Task: estimate the r2SCAN result for Ca2CuTaO6 [P21/m].
Answer: Pugh's ratio B/G 1.92, longitudinal speed of sound 5.96 km/s, transverse acoustic velocity 3.31 km/s, average sound speed v_avg 3.68 km/s, T_Debye 481 K and minimum lattice thermal conductivity κ_min 1.3 W m⁻¹ K⁻¹

Q: What does r²SCAN+rVV10 with HSE06 band edges give for In vacancy in BiInS3 [Pnma] (remark: further charges may be stable)?
A: The zero-phonon transition energy for electron capture by the q = -2 defect is 1.27 eV, the lattice reorganization energy λ (e⁻ capture, initial q = -2) is 0.36 eV, the mean phonon energy Eph for capture of an electron by the -2 charge state is 27 meV, the lower limit on the Huang–Rhys factor for electron capture by a center of charge -2 is 13.4, the classical barrier for nonradiative electron capture in the -2 charge state is 0.58 eV and the peak emission energy Eem for electron capture at charge -2 (if radiative) is 0.91 eV.

Task: estimate the PBEsol + SOC result for LaCuSb2 [P4/nmm].
Answer: a-axis resistivity at 300 K 19 micro-ohm cm and ρ (I ∥ c) at 300 K 160 micro-ohm cm

Task: estimate the HSE06 result for CGe2Hf3Pt3 [No. 119].
Answer: mean atomic volume 18.2 A^3/atom

Q: What does r²SCAN+rVV10 give for BeO(10-10) on CaMg2N2(10-11)?
A: The ideal work of separation is 0.896 J/m², the shortest distance across the interface is 1.60 Å and the interface dipole potential is 0.740 eV.

Task: estimate the r2SCAN result for Na2TiSi4O11·2H2O [P4212].
Answer: rms thermal displacement of Si atoms parallel to c at 298 K 0.106 Å, square root of the mean-square displacement (MSD) of Si along an axis normal to c at 298 K 0.077 Å, rms thermal displacement of O atoms parallel to c at 298 K 0.160 Å and square root of the mean-square displacement (MSD) of O along an axis normal to c at 298 K 0.139 Å

Q: What does r²SCAN+rVV10 give for Cs3Li2Te2 [No. 139]?
A: The calculated energy band gap is 0.00 eV.

Q: What does Boltzmann equation in r²SCAN+rVV10 give for InAsTe3 [P21/m] (remark: without scattering by electrons)?
A: The r2SCAN+rVV10 anisotropy ratio (max/min) of the lattice thermal conductivity at 300 K is 3.37, the κ_lat along the lowest-conductivity axis (T = 300 K, BTE, r²SCAN) is 0.47 W m⁻¹ K⁻¹ and the Tr(κL)/3 at 300 K from DFT (r2SCAN) and the Boltzmann transport equation is 1.10 W m⁻¹ K⁻¹.

Task: estimate the r²SCAN+D3(BJ) result for a sheet of SiTe [Cmc21] (2 layers).
Answer: cleavage energy 0.32 J/m²

Q: What does r²SCAN+U give for Ga2CrVO6 [R3] (at 600 K)?
A: The size of cubic forces relative to harmonic forces in per cent for classical thermal motion is 19, the percentage of the inverse lifetime of heat-carrying phonons due to four-phonon collisions is 11 and the coherences' conductivity κC as a percentage of total lattice thermal conductivity is 17.

Q: What does r²SCAN+U give for MgMn2O4 [I41/amd]?
A: The elastic shear modulus is 61 GPa and the Young's modulus is 161 GPa.

Q: What does r²SCAN with HSE06 band edges give for substitutional F on the S site (F_S) in Hf2N2S [No. 71]?
A: The (+1/0) donor level above the valence band is 2.45 eV, the (+1/0) donor level below the conduction band is 0.76 eV, the (0/-1) acceptor level above the valence band is 2.82 eV and the (0/-1) acceptor level below the conduction band is 0.38 eV.

Q: What does r2SCAN give for Pd7O8 [Pm-3]?
A: The Pd 4d PDOS at EF (states/eV/Pd atom) is 0.48 and the O 2p PDOS at EF (states/eV/O atom) is 0.098.

Task: estimate the r2SCAN result for S2Sc5Se5 [No. 12].
Answer: elastic shear modulus 41.5 GPa, Young's modulus 106 GPa, Poisson ratio (ν) 0.28, D_calc 4.44 g/cm3, K 79.5 GPa and universal anisotropy factor AU 0.53

Q: What does r2SCAN give for Hf2MgPd2 [No. 127]?
A: The Hf 5d PDOS at EF (states/eV/Hf atom) is 0.99 and the Pd 4d PDOS at EF (states/eV/Pd atom) is 0.12.

Q: What does r2SCAN give for BaGeO4Sr [No. 19]?
A: The mean atomic volume is 15.7 A^3/atom.

Q: What does r2SCAN give for Ac3CuGa2O9 [P-3m1]?
A: The electron DOS mass mde is 0.87 m_e, the conduction band effective density of states Nc at 300 K is 2e+19 per cm³, the energy separation to the next conduction band of the same spin is 0.36 eV, the hole effective mass is 1.6 m_e, the hole DOS effective mass is 3.5 m_e and the effective valence band density of states (300 K) is 1.6e+20 per cm³.

Q: What does r2SCAN give for CrPtZn2 [No. 225]?
A: The imaginary part of the interband dielectric function at 0.5 eV is 28, the imaginary part of the interband dielectric function at 0.75 eV is 25, the imaginary part of the interband dielectric function at 1 eV is 22, the imaginary part of the interband dielectric function at 1.25 eV is 21, the imaginary part of the interband dielectric function at 1.5 eV is 23 and the imaginary part of the interband dielectric function at 2 eV is 18.

Q: What does r²SCAN+rVV10 give for I4/mcm Fe2B(101) on F-43m ZnSe(110)?
A: The shortest distance across the interface is 2.08 Å and the interface dipole potential is -0.345 eV.

Q: What does r2SCAN give for MnNi2PdPt [P21/m]?
A: The first-neighbor distance r(Ni–Ni) is 2.49 Å, the NN Ni–Pt separation is 2.56 Å, the NN Mn–Ni separation is 2.58 Å and the NN Ni–Pd separation is 2.58 Å.

Q: What does r²SCAN+rVV10 give for TiN(100) on fcc Co(111)?
A: The ideal work of separation is 2.45 J/m², the shortest distance across the interface is 2.04 Å and the contact potential difference Φ(TiN) − Φ(Co) is -2.34 eV.

Task: estimate the r2SCAN result for AsSZr [No. 71].
Answer: Zr 4d PDOS at EF (states/eV/Zr atom) 0.34, As 4s PDOS at EF (states/eV/As atom) 0.006, As 4p PDOS at EF (states/eV/As atom) 0.16 and S 3p PDOS at EF (states/eV/S atom) 0.067

Task: estimate the r²SCAN+rVV10 result for Ba2P4Si [No. 62].
Answer: ⟨q_Bader⟩(Ba) 1.38 e, ⟨q_Bader⟩(Si) 2.02 e and ⟨q_Bader⟩(P) -1.20 e

Task: estimate the r²SCAN+rVV10 result for Bi4Hf3Ti [No. 59].
Answer: mean atomic volume 26.0 A^3/atom

Task: estimate the rVV10 result for Se6SnTiZr [No. 146].
Answer: mean atomic volume 25.4 A^3/atom

Task: estimate the r²SCAN+rVV10 result for C2H5Cu2N5O5S [No. 14].
Answer: mean atomic volume 9.4 A^3/atom
Experimentally, it has a volume of 9.69 Å³/atom (293 K, diffraction).

Q: What does r2SCAN give for Zr3RhC [Cmcm]?
A: The elastic constant C11 is 245 GPa, the elastic constant C12 is 126 GPa, the elastic constant C13 is 106 GPa, the elastic constant C22 is 224 GPa, the elastic constant C23 is 118 GPa and the elastic constant C33 is 244 GPa.

Q: What does PBEsol give for BaGaInPd [No. 160]?
A: The mean atomic volume is 26.0 A^3/atom.

Task: estimate the r2SCAN result for Y4MnS7 [Cm].
Answer: percent change in lattice parameter a per 1% change in volume 0.36, Δb/b (%) per 1% ΔV/V 0.27 and Δc/c (%) per 1% ΔV/V 0.35

Q: What does r²SCAN+rVV10 give for S4SiSn2 [No. 14]?
A: The bulk modulus K is 22 GPa.

Task: estimate the r²SCAN+U result for Cr2O14P4Sr [No. 2].
Answer: hull distance 0.0 meV per atom and D_calc 3.58 g/cm3

Task: estimate the HSE06 result for LiScSe2 [No. 164].
Answer: calculated energy band gap 1.91 eV